crystal & space group & system & method & calculated Eg [eV] & observed \\
\hline
CdBeZn₂S₄ & P3m1 & +4.5% shear strain between [1-100] and [0001] & WC & 1.62 & - \\
beta-V₂O₅ & - & - & HSE06 & 2.90 & V2O5 (layered bulk V2O5, Pmmn): optical gap = 2.35 eV (optical measurement from earlier literature) \\
AgHg₂AlTe₄ & I4̄2m & at 6 GPa & r2SCAN0 & 2.17 & - \\
Cd6Zn2Se5Te3 & P3m1 & +0.75% shear strain between [0001] and [1-100] & HSE06 & 0.92 & - \\
HfCoP & P6̄m2 & - & HSE06 & 0.00 & - \\
BiPdTeO6 & P-31c & - & r²SCAN & 0.43 & - \\
Cu₂Zn₀.₆₂₅Mg₀.₃₇₅SiS₄ & Pmn2₁ & statistically disordered mixed crystal & HSE06 & 2.75 & - \\
Na₃Np₂MoN₆ & C2/m & - & HSE06 & 0.17 & - \\
Mg4Pt3AuGa2 & C2 & - & HSE06 & 0.00 & - \\
C₁₅H₁₅Br₂NO₄ & P1̄ & - & HSE06 & 4.03 & - \\
Li₂ZnS₂ & P3m1 & - & r²SCAN & 2.77 & - \\
TiPd₆Au₂ & C2/m & - & r²SCAN & 0.00 & - \\